In2S3 (I41/amd) was studied in r2SCAN+rVV10 (remark: without LO-TO splitting), where its maximum zone-center phonon frequency (no LO-TO splitting) equals 372 cm⁻¹. Measurements on In2S3 (I41/amd) find a highest zone-centre phonon of 367 cm⁻¹ (tetragonal defect spinel, Raman scattering). Within DFT-PBEsol, fluorite CaF2 (at 4 GPa) (remark: without LO-TO splitting) is found to have a maximum zone-center phonon frequency (no LO-TO splitting) of 342 cm⁻¹. In the lab, CaF2 (fluorite, Fm-3m) at ambient pressure shows a highest zone-centre phonon of 320 cm⁻¹ (Raman spectroscopy). Within DFT (r2SCAN), WOBr3 (P42/mnm) (remark: without LO-TO splitting) is found to have a maximum zone-center phonon frequency (no LO-TO splitting) of 447 cm⁻¹. Within revPBE, γ-TiAl (P4/mmm) (remark: without LO-TO splitting) is found to have a maximum zone-center phonon frequency (no LO-TO splitting) of 302 cm⁻¹. HfZrTi2N4 (P4/mmm) was studied in MACE-MPA-0 (machine-learned potential) (remark: without LO-TO splitting), where its maximum zone-center phonon frequency (no LO-TO splitting) equals 553 cm⁻¹. Within HSE06+D3, wurtzite GaAs (remark: without LO-TO splitting) is found to have a maximum zone-center phonon frequency (no LO-TO splitting) of 281 cm⁻¹. As measured, GaAs (P63mc) has a highest zone-centre phonon of 267 cm⁻¹ (nanostructure, Raman scattering at room temperature). K2Pb2O3 (I213) was studied in r2SCAN+rVV10 (remark: without LO-TO splitting), where its maximum zone-center phonon frequency (no LO-TO splitting) equals 571 cm⁻¹. Within SevenNet-l3i5+D3(BJ) (machine-learned potential), Rb2PtGe2 (P-3m1) (remark: without LO-TO splitting) is found to have a maximum zone-center phonon frequency (no LO-TO splitting) of 387 cm⁻¹. 2H-AgInO2 (P63/mmc) was studied in DFT-PBEsol (remark: without LO-TO splitting), where its maximum zone-center phonon frequency (no LO-TO splitting) equals 639 cm⁻¹. When AgInO2 (3-layer polytype, R-3m) is measured, the highest zone-centre phonon is 614 cm⁻¹ (powder, Raman). wurtzite AlN was studied in PET-OMAD-S (machine-learned potential) (remark: without LO-TO splitting), where its maximum zone-center phonon frequency (no LO-TO splitting) equals 712 cm⁻¹. When AlN (F-43m) is measured, the highest zone-centre phonon is 646 cm⁻¹ (film, infrared spectroscopic ellipsometry). Pt2CuAl (I-4m2) was studied in DFT (r2SCAN) (remark: without LO-TO splitting), where its maximum zone-center phonon frequency (no LO-TO splitting) equals 232 cm⁻¹. Within MACE-MPA-0 (machine-learned potential), rhombohedral LaAlO3 (R-3c) (remark: without LO-TO splitting) is found to have a maximum zone-center phonon frequency (no LO-TO splitting) of 716 cm⁻¹. Within hybrid DFT (HSE06), BIBO (BiB3O6) (remark: without LO-TO splitting) is found to have a maximum zone-center phonon frequency (no LO-TO splitting) of 1500 cm⁻¹. Experimentally, it has a highest zone-centre phonon of 1484 cm⁻¹ (single crystal, 300 K, polarized infrared reflectivity). YSbSiO6 (P312) was studied in DFT (r2SCAN) (remark: without LO-TO splitting), where its maximum zone-center phonon frequency (no LO-TO splitting) equals 741 cm⁻¹. Within PET-OMAD-S (machine-learned potential), HgZnS2 (R3m) (remark: without LO-TO splitting) is found to have a maximum zone-center phonon frequency (no LO-TO splitting) of 323 cm⁻¹. Nb2TaCN2 (P3m1) was studied in DFT-PBEsol (remark: without LO-TO splitting), where its maximum zone-center phonon frequency (no LO-TO splitting) equals 684 cm⁻¹.